Calculated properties

BCo2Ga2La [P4/mmm, #123] | r2SCAN | field gradient Vzz (B) 1.77 ×10²¹ V/m² | field gradient's asymmetry (B) 0.00 | quadrupole coupling size (B) 1.74 MHz | highest NQR line (B) 0.868 MHz
GeTi [Pnma, #62] | r2SCAN | plasma energy 2.0 eV | root mean square Fermi speed 0.36 ×10⁶ m/s | coupling weighted logarithmic mean phonon energy 22 meV | coupling weighted root mean square phonon energy 26 meV | lambda times mean square phonon energy 73 meV² | phonon energy below which half of lambda lies 24 meV
Ru3PtAl4 [Pmmm] | r2SCAN | lattice constant a 3.038 Å | lattice constant b 4.199 Å | lattice constant c 8.421 Å | density 9.369 g/cm³ | mean distance to the nearest neighbour 2.559 Å
F6SnZr [Fm-3m, #225] | PET-MAD-S 1.6 (machine-learned potential) | formation energy -3.39 eV/atom
Co4Ga4La3 [I-43m, #217] | r2SCAN | net magnetic moment 0.00 μB/atom
Zr2AuGa2 [P4/mbm] | r2SCAN | states at Fermi level with spin-orbit coupling 0.29 per eV per atom
Ge2As2Te5 [P-3m1] | r2SCAN+rVV10 | electrons per atom (filled shells, Ge 4s) 1.8 | band centre from the valence band top (filled shells, Ge 4s) -7.49 eV | electrons per atom (filled shells, Ge 4p) 2.2 | band centre from the valence band top (filled shells, Ge 4p) -4.05 eV | electrons per atom (filled shells, As 4s) 1.9 | band centre from the valence band top (filled shells, As 4s) -10.95 eV
N7ScSi4Sr [P6_3mc, #186] | r2SCAN | formation energy -1.51 eV/atom
D019 InTi3 [P6_3/mmc, #194] | r2SCAN | formation energy -0.18 eV/atom
Ba6F34Mg11 [P-1, #2] | r2SCAN | elastic constant (C44) 36.9 GPa | elastic constant (C55) 33.5 GPa | elastic constant (C66) 39.2 GPa | elastic constant (C14) -1.1 GPa | elastic constant (C15) -1.6 GPa | elastic constant (C16) -0.6 GPa
ordered GeSe0.25S0.75 [P-1, #2] | r2SCAN+rVV10 | calculated layer band gap 1.94 eV | calculated layer least direct gap 1.97 eV
Ag3Ga12Zn [P4/mmm, #123] | r2SCAN | electrons per atom (filled shells, Ag 4d) 9.7 | band centre from the Fermi level (filled shells, Ag 4d) -5.30 eV | electrons per atom (filled shells, Zn 3d) 10 | band centre from the Fermi level (filled shells, Zn 3d) -7.71 eV | electrons per atom (filled shells, Ga 4s) 1.3 | band centre from the Fermi level (filled shells, Ga 4s) -5.48 eV
AsFHg2O4 [C2/c, #15], interstitial F (F_i), in equilibrium with the host's decomposition products | r2SCAN with HSE06 band edges (remark: further charges may be stable) | formation energy with Fermi level at valence band top (charge 0) 1.95 eV | formation energy with Fermi level at valence band top (charge -1) 2.53 eV
Mn3Ta2V [P6_3/mmc, #194] | r2SCAN + spin-orbit coupling | orbital moments (spins along c, Ta) -0.006 μB
ordered FeSi0.5Ge0.5 [P4/mmm, #123] | PBEsol | elastic constant C13 137.7 GPa | elastic constant C33 426.8 GPa | elastic constant C44 62.37 GPa | Poisson's ratio (Hill average) 0.332 | longitudinal speed of sound in a polycrystal 6.597 km/s | transverse speed of sound in a polycrystal 3.309 km/s
KTlTcBr6 [P-31c] | r2SCAN+rVV10 shifted to the HSE06 gap | refractive index at long wavelengths 2.13 | electronic permittivity 4.53 | refractive index at 589 nm 2.39 | birefringence at long wavelengths 0.003 | birefringence at 589 nm 0.043 | onset of direct absorption at 1 per μm 2.41 eV
MoSe2Te4W2 [P3m1, #156], neutral Te antisite on the Se site (TeSe) (site 1 of 2), relative to the pure elements, supercell of 36 atoms | HSE06 (remark: doubtful: it includes the strain energy of another functional's geometry) | formation energy 0.60 eV
Tl5LaS4 [C2/m] | r2SCAN+rVV10 | volume 29.3 Å³/atom
brucite (H2MgO2) | r2SCAN+rVV10 | field gradient Vzz (Mg) 0.57 ×10²¹ V/m² | field gradient's asymmetry (Mg) 0.00 | quadrupole coupling size (Mg) 2.72 MHz | highest NQR line (Mg) 0.817 MHz | field gradient Vzz (O) 12.8 ×10²¹ V/m² | field gradient's asymmetry (O) 0.00; vs experiment: quadrupole coupling 3.09 MHz (for Mg, for ²⁵Mg, by nuclear magnetic resonance)
NbNi4Pd [F-43m, #216] | r2SCAN | formation energy -0.28 eV/atom
CdCoLa2Mg [P4/mmm, #123] | PET-OMat-S (machine-learned potential) | formation energy -0.17 eV/atom
Pd7V [I4/mmm, #139], uniaxial strain ε = +1% along [110] | HSE06 | density of states within about 0.2 eV of the Fermi level 0.420 states/eV per atom | energy relative to the unstrained cell 0.913 meV/atom | uniaxial stress, positive in tension 1.831 GPa
AgIr2Sc4 [R-3m, #166] | r2SCAN (remark: metallic, and in good metals electrons carry most of the heat) | bulk over shear modulus 2.92 | longitudinal sound speed 4.60 km/s | transverse sound speed 2.23 km/s | mean sound speed 2.51 km/s | Debye temperature 278 K | minimum lattice thermal conductivity 0.70 W/(m K)
NaS2SeY2 [P6_3/mmc, #194] | r2SCAN | volume 23.2 Å³/atom